r²SCAN predicts that Ba3NiN2O (space group P4/mmm) has a net spin moment of 0.29 μB/atom.
r²SCAN+U+rVV10 predicts that SnVBr4 (space group P2/m) has a net spin moment of 0.50 μB/atom.
r²SCAN+rVV10 gives Al2P2Se6 (space group R3) a bulk elastic modulus of 32 GPa.
r²SCAN gives NaY3SiS7 (space group P6_3) an effective hole mass parallel to the ab plane of 1.9 mₑ and an effective hole mass along the crystallographic c axis of 2.9 mₑ.
r²SCAN predicts that LiNb10O18 (space group P2_1/c) has an elastic modulus c11 of 318 GPa, an elastic modulus c12 of 132 GPa, an elastic modulus c13 of 127 GPa, an elastic modulus c22 of 192 GPa, an elastic modulus c23 of 133 GPa and an elastic modulus c33 of 288 GPa.
r²SCAN+rVV10 predicts that Ba2SnSe3F2 (space group Pnma) has a cell volume per atom of 25.3 Å³/atom. Measurements on it find a volume of 25.42 Å³/atom (diffraction).
r²SCAN predicts that ScAgGe2 (space group P4/mmm) has a mean Bader basin volume V_Bader of Sc of 11.2 Å^3, a mean Bader basin volume V_Bader of Ag of 18.9 Å^3 and a mean Bader basin volume V_Bader of Ge of 20.7 Å^3.
r²SCAN predicts that ordered TiRhCuIn0.5Al0.5 (space group P-4m2) has a mean Bader basin volume V_Bader of Ti of 9.9 Å^3, a mean Bader basin volume V_Bader of Rh of 21.7 Å^3, a mean Bader basin volume V_Bader of Cu of 14.6 Å^3, a mean Bader basin volume V_Bader of In of 16.9 Å^3 and a mean Bader basin volume V_Bader of Al of 7.0 Å^3.